{"formula": "Mn4CoNi3Ge4", "sg": "Pm", "xc": "DFT (r2SCAN)", "energy above hull [meV/atom]": 25, "cohesive energy [eV/atom]": 4.21, "states at Fermi level [per eV per atom]": 0.39, "unenhanced Sommerfeld coefficient [mJ/(mol K²)]": 10.9, "density [g/cm³]": 7.76}
{"formula": "HfCrB4", "sg": "Pbam", "xc": "DFT (r2SCAN)", "energy above hull [meV/atom]": 24, "cohesive energy [eV/atom]": 6.46, "states at Fermi level [per eV per atom]": 0.27, "unenhanced Sommerfeld coefficient [mJ/(mol K²)]": 3.84, "density [g/cm³]": 8.52, "formation energy with spin-orbit coupling [eV/atom]": -0.685}
{"formula": "Os₃LuB₂", "sg": "P6/mmm", "observed": "Sommerfeld coefficient 17.82 mJ/(mol K²) (below 5 K, from the heat capacity, on a polycrystal)", "xc": "DFT (r2SCAN)", "energy above hull [meV/atom]": 89, "cohesive energy [eV/atom]": 7.21, "states at Fermi level [per eV per atom]": 0.45, "unenhanced Sommerfeld coefficient [mJ/(mol K²)]": 6.36, "density [g/cm³]": 16.2, "formation energy with spin-orbit coupling [eV/atom]": -0.367}
{"formula": "WV₁₄Ti", "sg": "Cmmm", "xc": "DFT (r2SCAN)", "energy above hull [meV/atom]": 27, "cohesive energy [eV/atom]": 4.87, "states at Fermi level [per eV per atom]": 1.38, "unenhanced Sommerfeld coefficient [mJ/(mol K²)]": 52.0, "density [g/cm³]": 7.15, "formation energy with spin-orbit coupling [eV/atom]": 0.007}
{"formula": "Zn₆Au₃La₂", "sg": "P-62m", "xc": "DFT (r2SCAN)", "energy above hull [meV/atom]": 51, "cohesive energy [eV/atom]": 2.94, "states at Fermi level [per eV per atom]": 0.45, "unenhanced Sommerfeld coefficient [mJ/(mol K²)]": 11.7, "density [g/cm³]": 9.49, "formation energy with spin-orbit coupling [eV/atom]": -0.504}
{"formula": "InZn₃Pd₆", "sg": "P2₁/m", "xc": "DFT (r2SCAN)", "energy above hull [meV/atom]": 24, "cohesive energy [eV/atom]": 3.69, "states at Fermi level [per eV per atom]": 0.28, "unenhanced Sommerfeld coefficient [mJ/(mol K²)]": 6.6, "density [g/cm³]": 10.64}
{"formula": "Mg4Pt5Sn6", "sg": "R3m", "xc": "DFT (r2SCAN)", "energy above hull [meV/atom]": 0.0, "cohesive energy [eV/atom]": 4.34, "states at Fermi level [per eV per atom]": 0.38, "unenhanced Sommerfeld coefficient [mJ/(mol K²)]": 13.3, "density [g/cm³]": 9.35, "formation energy with spin-orbit coupling [eV/atom]": -0.667}
{"formula": "NbSc₂C₂", "sg": "R-3m", "xc": "DFT (r2SCAN)", "energy above hull [meV/atom]": 23, "cohesive energy [eV/atom]": 6.64, "states at Fermi level [per eV per atom]": 0.39, "unenhanced Sommerfeld coefficient [mJ/(mol K²)]": 4.55, "density [g/cm³]": 4.66}
{"formula": "Mg₄LaCa", "sg": "F-43m", "xc": "DFT (r2SCAN)", "energy above hull [meV/atom]": 5, "cohesive energy [eV/atom]": 2.28, "states at Fermi level [per eV per atom]": 0.53, "unenhanced Sommerfeld coefficient [mJ/(mol K²)]": 7.50, "density [g/cm³]": 2.70}
{"formula": "InPd₂Sb", "sg": "P2₁/c", "xc": "DFT (r2SCAN)", "energy above hull [meV/atom]": 6, "cohesive energy [eV/atom]": 3.79, "states at Fermi level [per eV per atom]": 0.25, "unenhanced Sommerfeld coefficient [mJ/(mol K²)]": 2.36, "density [g/cm³]": 9.53, "formation energy with spin-orbit coupling [eV/atom]": -0.500}
{"formula": "Fe6Ni5Pt", "sg": "Cmmm", "xc": "DFT (r2SCAN)", "energy above hull [meV/atom]": 8, "cohesive energy [eV/atom]": 4.89, "states at Fermi level [per eV per atom]": 0.61, "unenhanced Sommerfeld coefficient [mJ/(mol K²)]": 17.4, "density [g/cm³]": 9.79, "formation energy with spin-orbit coupling [eV/atom]": -0.142}
{"formula": "Ru₅Hf₂SiB₂", "sg": "P4/mbm", "xc": "DFT (r2SCAN)", "energy above hull [meV/atom]": 0.0, "cohesive energy [eV/atom]": 6.92, "states at Fermi level [per eV per atom]": 0.36, "unenhanced Sommerfeld coefficient [mJ/(mol K²)]": 8.5, "density [g/cm³]": 11.73, "formation energy with spin-orbit coupling [eV/atom]": -0.798}
{"formula": "Nb2Ga3Ge", "sg": "C2/m", "xc": "DFT (r2SCAN)", "energy above hull [meV/atom]": 90, "cohesive energy [eV/atom]": 4.50, "states at Fermi level [per eV per atom]": 0.41, "unenhanced Sommerfeld coefficient [mJ/(mol K²)]": 5.76, "density [g/cm³]": 7.60}
{"formula": "InZnSr", "sg": "P-6m2", "xc": "DFT (r2SCAN)", "energy above hull [meV/atom]": 20, "cohesive energy [eV/atom]": 2.32, "states at Fermi level [per eV per atom]": 0.44, "unenhanced Sommerfeld coefficient [mJ/(mol K²)]": 3.12, "density [g/cm³]": 5.41}
{"formula": "YCo2BP", "sg": "I4mm", "xc": "DFT (r2SCAN)", "energy above hull [meV/atom]": 100, "cohesive energy [eV/atom]": 5.39, "states at Fermi level [per eV per atom]": 0.39, "unenhanced Sommerfeld coefficient [mJ/(mol K²)]": 4.65, "density [g/cm³]": 6.48}
{"formula": "PtCo₂", "sg": "Cm", "xc": "DFT (r2SCAN)", "energy above hull [meV/atom]": 74, "cohesive energy [eV/atom]": 5.09, "states at Fermi level [per eV per atom]": 0.79, "unenhanced Sommerfeld coefficient [mJ/(mol K²)]": 5.55, "density [g/cm³]": 13.83, "formation energy with spin-orbit coupling [eV/atom]": -0.046}